Computed values

[r²SCAN] Nb15 W1 (Cmmm): real part of the dielectric function at 633 nm = -2.2, imaginary relative permittivity (2nk) at 633 nm = 20
[r2SCAN+rVV10] La1 Li3 Po3 (R-3): V/N = 31.4 A^3/atom
[BLYP] Po1 Zr1 (P63/mmc), (10-10) facet, 13.0 Å film: DOS near EF (about ±0.2 eV) = 0.518 states/eV per atom
[r²SCAN] Ca2Ni3ZnAs4 (P-4m2): average Bader charge of Ca = 1.42 e, average Bader charge of Ni = -0.14 e, average Bader charge of Zn = 0.43 e, average Bader charge of As = -0.71 e
[r²SCAN] As2 Ga12 Se13 Zn1 (Cm): rigidity modulus = 19 GPa, Young's modulus of elasticity = 47 GPa
[HSE06] Cs5Nb2S4Cl9 (Immm), Cs vacancy, site 2a at 0 0 0 (remark: further charges may be stable): ε(0/-1) − Ev = 0.61 eV, Ec − ε(0/-1) = 2.07 eV
[HSE06] B1 Cu2 Ga1 Se4 (I-4): computed direct band gap = 2.11 eV, computed band gap with SOC = 2.08 eV
[r²SCAN] ordered AgAlSe0.5S1.5 (C2): r2SCAN high-frequency relative permittivity = 5.47
[r²SCAN] Ba3 O7 Pt2 (Cc), (110) facet, 3 O (out of 4 O) termination above Pt: E_vac − EF = 4.15 eV
[r²SCAN] Al1 La1 Mg1 Pt2 (I-4m2): Mg quadrupolar coupling magnitude = 1.65 MHz, maximum magnesium nuclear quadrupole resonance (NQR) frequency = 0.496 MHz, Al-site Vzz = -0.54 ×10²¹ V/m², EFG asymmetry parameter η at the Al site = 0.00, Al quadrupolar coupling magnitude = 1.91 MHz, maximum aluminum nuclear quadrupole resonance (NQR) frequency = 0.572 MHz
[HSE06] Ge1 Mn1 O4 Zn1 (Pnma): size of the largest magnetic moment inside any manganese atomic sphere = 4.25 μ_B
[HSE06] RbVO2(SeO4)·3H2O (P21), (10-1) facet, a half-occupied layer of Rb2O2 termination above H, from the bulk band edges: surface ionization energy = 7.93 eV
[vdW-DF-cx] Cs1 Na1 Se1 (P-6m2), on the lattice of CsNaS: computed energy gap = 2.00 eV
[r2SCAN+rVV10] amorphous Ge28Se20S52 (at.%) (remark: a learned potential made the glass; its conductivities tend to be high): Cahill-Watson-Pohl minimum thermal conductivity at T = 300 K = 0.30 W m-1 K-1, Cahill–Pohl κ_min(T → ∞) = 0.30 W m-1 K-1, longitudinal acoustic (LA) sound velocity vLA = 2.40 km/s, transverse elastic wave velocity = 1.36 km/s
[r²SCAN] Fe6Al2B (P-62m), (11-20) surface, ending in Fe over 2 Fe: E_vac − EF = 3.84 eV
[r²SCAN] wurtzite lanthanum mononitride (P63mc): electron mass m* in the basal (ab) plane = 0.46 m0, electron effective mass along [001] = 0.43 m0
[r2SCAN+rVV10] amorphous 22.8PbO·5.8Bi2O3·13Al2O3·58.5SiO2 (remark: a learned potential made the glass): average Born effective charge of Al = 2.72 e, average Born effective charge of Bi = 3.64 e, average Born effective charge of O = -1.89 e, average Born effective charge of Pb = 2.85 e, average Born effective charge of Si = 3.28 e
[r2SCAN+rVV10] ordered AgInTe0.5S1.5 (C2), (20-1) facet, Ag termination above S, from the bulk band edges: conduction band minimum below the vacuum level = 4.95 eV
[r2SCAN+U] Na2 Ni1 Np1 O6 (I4/mmm): in-plane (ab) hole effective mass = 2.4 m0, mh* along c = 1.2 m0
[r2SCAN+rVV10] defect chalcopyrite cadmium indium telluride: formation energy from the elements = -0.47 eV per atom
[r²SCAN] TiRhPtGa (I-4m2): formation energy from the elements = -0.94 eV per atom
[r2SCAN+rVV10] SrCN2(01-12) (R-3m)/Lu2Ti2O7(110) (Fd-3m) interface: work of separation W_sep = 0.82 J/m², shortest distance across the interface = 2.13 Å, potential step due to the interface dipole = -0.58 eV
[r²SCAN] Au1 Ga2 Pt1 Y1 (P4/nmm): formation energy from the elements = -0.87 eV per atom
[HSE06] MgSc2HfO6 (P-6m2): computed energy gap = 1.74 eV
[r²SCAN] TbCoGa (Pnma): plasma frequency = 1.89 eV, rms Fermi velocity ⟨v_F²⟩^(1/2) = 2.25 ×10⁵ m/s, ρ0λ product = 33.5 ×10⁻¹⁶ Ω m², plasma frequency along the direction where it is lowest = 1.34 eV, plasma frequency along the direction where it is highest = 2.19 eV, figure of merit ρλ along the optimal transport axis = 26.1 ×10⁻¹⁶ Ω m²
[r²SCAN] Cr6PdGa4 (Cmc21): mass density = 6.96 g cm⁻³, energy above the lowest-energy combination of other phases = 107 meV atom⁻¹, E_coh per atom = 3.39 eV per atom, total density of states (TDOS) at EF = 0.29 per eV per atom
[r2SCAN+rVV10] Co2MnGe(111) (Fm-3m)/TlErS2(0001) (R-3m) interface (remark: this method failed a lab check: work of separation): work of separation W_sep = 1.23 J/m²
[HSEsol] Mo3Ir (Pm-3n): lowest zone-center optical phonon frequency (negative if imaginary) = 83.02 1/cm
[HSE06] C20H32Cl2MnN4O12 (P-1): computed energy gap = 2.51 eV
[r2SCAN+U] YFeO3 (C2/m): V/N = 12.9 A^3/atom; vs lab value: YFeO3 (Pnma): volume = 11.19 Å³/atom (diffraction)
[r2SCAN shifted to the HSE06 gap] CsK2CuO2 (Pnnm): long-wavelength refractive index = 1.79, clamped-ion dielectric permittivity ε(∞) = 3.19, n at 589 nm = 1.84, birefringence in the long-wavelength limit = 0.025, birefringence at a wavelength of 589 nm = 0.029, Abbe number (νd) = 17
[PET-MAD-S 1.6 (machine-learned potential)] CsKSiF2Br2Cl2 (F222): V/N = 27.8 A^3/atom